Formula & Symmetry & Case & measured & Method & Remark & Result \\
\hline
Ca2 Ga1 Mn1 O5 & Ima2, no. 46 & - & - & r2SCAN & - & density ρ 4.31 g/cm³; decomposition energy (negative if stable) -9 meV atom⁻¹; cohesive energy E$_{c}$ 5.37 eV atom⁻¹; electronic density of states at the Fermi level N(E$_{F}$) 0.07 per eV per atom \\
Mg1 Sc1 & R$\bar{3}$m, no. 166 & - & - & PET-OMAD-S (machine-learned potential) & - & Debye temperature (elastic) 354.1 K \\
Föppl-structure LiO & - & substitutional N impurity at the O site (N$_{O}$), 1 of 16 replaced & - & PBE & - & net spin magnetic moment per cell 1.001 μB; largest atomic spin magnetic moment 0.427 μB \\
Au3 Na2 Si1 & R$\bar{3}$m, no. 166 & - & - & PBEsol with the coupling to phonons & - & linear specific heat coefficient 6.15 mJ/(mol K²) \\
B1 N1 Sc3 & Cmcm, no. 63 & - & - & r2SCAN & - & density ρ 3.61 g/cm³; cohesive energy E$_{c}$ 5.63 eV atom⁻¹; electronic density of states at the Fermi level N(E$_{F}$) 0.598 per eV per atom \\
Cd & Fm-3m & - & - & r2SCAN & doubtful & electronic density of states near the Fermi level (within about 0.4 eV) 0.360 states/eV per atom \\
Al1 As1 & - & biaxially strained by -1% in the (111) plane & - & PET-MAD-S 1.6+D3(BJ) (machine-learned potential) & - & strain energy per atom 2.198 meV atom⁻¹; mean in-plane stress σ$_{∥}$ (positive = tensile) -1.609 GPa \\
Cl2 Rb1 Tl1 & Fm$\bar{3}$m, no. 225 & - & - & r2SCAN & - & ε$_{∞}$ (r2SCAN) 3.63 \\
Fe1 Se2 Tl1 & C2/m, no. 12 & - & - & r2SCAN+rVV10 & - & hole effective mass in the heaviest direction 2.65 m_0; separation ΔE between the top valence band and the next lower band at the hole band edge 0.39 eV; minimum CB to CB+1 separation ΔE$_{min}$ around the CBM 0.00 eV; minimum VB1–VB2 splitting over states near the VBM 0.14 eV \\
Al1 O6 Pb2 Ta1 & P4/mmm, no. 123 & - & - & LDA & doubtful & average high-frequency dielectric constant 6.741 \\
CuCdSi3As5 & P1 & - & - & HSE06 & - & enthalpy of formation -0.13 eV atom⁻¹ \\
Ba3 Cl2 In2 O5 & I4/mmm, no. 139 & - & volume 18.64 Å³/atom (diffraction) & r2SCANh & - & V/N 18.8 Å³ per atom \\